First-principles data

LaAl2Ge2 [P-3m1], +2% axial strain along [0001] at fixed cross-section by PBEsol → ρ(300 K) 23.4 uOhm cm
Zr2Si3 [Pmmn] by r²SCAN → ρ(300 K) 21.7 uOhm cm
ThIrAl [P-62m] by PBEsol → ρ(300 K) 41.1 uOhm cm
NbH [Cccm] by PBEsol → ρ(300 K) 8.9 uOhm cm
rock-salt TiN [Fm-3m], +1% uniaxial strain along [111] by PBEsol → ρ(300 K) 14.6 uOhm cm [experiment: unstrained TiN (fcc, Fm-3m): resistivity = 21.7 μΩ cm (293 K)]
LuS (lutetium monosulfide) [Fm-3m], cell parameters taken from ScS by PBEsol → ρ(300 K) 12.6 uOhm cm
Ca3SiN [Pm-3m], on the lattice of Ca3GeN by r²SCAN → ρ(300 K) 62.1 uOhm cm
Pd2CuIn [I4/mmm] by r²SCAN → ρ(300 K) 3.6 uOhm cm
hcp Mg [P63/mmc] by PBEsol → ρ(300 K) 3.8 uOhm cm [experiment: resistivity = 4.5 μΩ cm (hcp, 293 K)]
bcc lithium metal by r²SCAN → ρ(300 K) 9.9 uOhm cm [experiment: resistivity = 8.47 μΩ cm (273 K, printed as conductivity)]
γ-molybdenum monocarbide, P = 5 GPa by PBEsol → ρ(300 K) 7.2 uOhm cm [experiment: MoC (hexagonal) at ambient pressure: resistivity = 50 μΩ cm]
MoCoRhCu [I-4m2] by PBEsol → ρ(300 K) 26.7 uOhm cm
Ti3CdC [Pm-3m] by r²SCAN → ρ(300 K) 33.7 uOhm cm
AlAg [R-3m] by r²SCAN → ρ(300 K) 6.9 uOhm cm
AgCuAl [P3m1] by PBEsol → ρ(300 K) 6.7 uOhm cm
antiperovskite Y3SnC by PBEsol → ρ(300 K) 28.5 uOhm cm
RhPtNiAl3 [P4mm] by r²SCAN → ρ(300 K) 13.0 uOhm cm
TaNbMoC2 [R3m], cell parameters taken from ZrNbMoC2 by PBEsol → ρ(300 K) 33.0 uOhm cm
Nb2AlC MAX phase [P63/mmc] by PBEsol → ρ(300 K) 16.3 uOhm cm [experiment: resistivity = 29 μΩ cm (300 K)]
TiRu2Al [Fm-3m], on the lattice of TiNi2Al by PBEsol → ρ(300 K) 15.8 uOhm cm
L12 scandium trialuminide by PBEsol → ρ(300 K) 6.4 uOhm cm
hcp Re [P63/mmc], +2.4% biaxial strain in the (0001) plane, other dimensions held by PBEsol → ρ(300 K) 20.9 uOhm cm [experiment: unstrained Re (P63/mmc): resistivity = 19.3 μΩ cm (293 K, handbook value)]
LaPd2Si2 [I4/mmm] by r²SCAN → ρ(300 K) 17.8 uOhm cm
SrAl2Si2 [P-3m1] by PBEsol (remark: doubtful) → ρ(300 K) 53.9 uOhm cm